Simulation summary

Crystal  Symmetry  Case  Theory  Remark  Result  experiment
B1 In1 P1 Sb1  No. 160  (0001) in-plane biaxial strain of -1.5%  vdW-DF-C09  -  CBM effective mass 0.31 mₑ  -
potassium tetrafluoropalladate(II) (K2PdF4)  No. 123  -  PBEsol's harmonic phonons, and in part a learned potential's expansion of a structure that it relaxed and DFT didn't  -  zero-point renormalization of the band gap -674 meV; Eg(300 K) − Eg(static) -966 meV; Eg temp. coefficient (near 300 K) -1.752 meV/K  -
rock-salt NbC  Fm-3m  -  vdW-DF-cx  -  V/N 11.1 A^3/atom  volume = 11.16 Å³/atom (diffraction)
Cd2 O3 Rb2  No. 14  -  r2SCAN+rVV10  -  V/N 19.1 A^3/atom  -
α-manganese(II) telluride  No. 194  -  r2SCAN+rVV10  -  mh* along the heaviest direction 0.64 mₑ; energy separation to the next band at the valence band maximum 0.00 eV; closest approach in energy of the next band to the lowest conduction band in the vicinity of the CBM 0.83 eV; closest approach in energy of the top valence band to the next lower band around the VBM 0.00 eV  hole mass = 0.47 m_e (hexagonal, 5e+19 carriers per cm³, 77 to 240 K, p-type, from thermopower)
zinc-blende AlAs  F-43m  +4.5% uniaxial strain along [001], other dimensions held  GW (G₀W₀@PBE)  -  theoretical E_gap 1.91 eV  unstrained AlAs (F-43m): band gap = 2.16 eV (approximate)
sodium nitrate (NaNO3)  No. 43  -  DFT (r2SCAN)  -  density 2.27 g cm⁻³; E_coh per atom 3.86 eV/atom  NaNO3 (R-3c): cohesive energy = 1795.4 kJ/mol (298 K); NaNO3 (soda nitre, R-3c): density = 2.27 g/cm³ (specific gravity)
Li5 Zn2  No. 166  -  DFT (LDA)  -  V/N 14.7 A^3/atom  -
Ni6 Si1 Ti1  No. 225  -  DFT (r2SCAN)  -  density 8.17 g cm⁻³; signed distance to the hull of all other phases (positive above) 48 meV atom⁻¹; E_coh per atom 5.06 eV/atom; total density of states (TDOS) at EF 0.25 per eV per atom  -
Pb3SiO8  Immm  -  PET-OMAD-S (machine-learned potential)  doubtful: the cell and its end members may not have kept one structure  excess enthalpy over a mechanical mixture of P42/mnm PbO2 and P42/mnm SiO2 116.0 meV atom⁻¹  -
C1 S1 Ti2  No. 194  (0001) in-plane biaxial strain of -1%  DFT-PBEsol  -  resistivity ρ at 300 K 13.8 μΩ·cm  unstrained C1 S1 Ti2 (MAX phase, P63/mmc): resistivity = 52 μΩ cm (300 K, residual resistivity ratio 2.3)
Bi1 Ge1 Te3  No. 148  -  r2SCAN+rVV10  -  density 6.51 g cm⁻³; E_coh per atom 3.02 eV/atom  -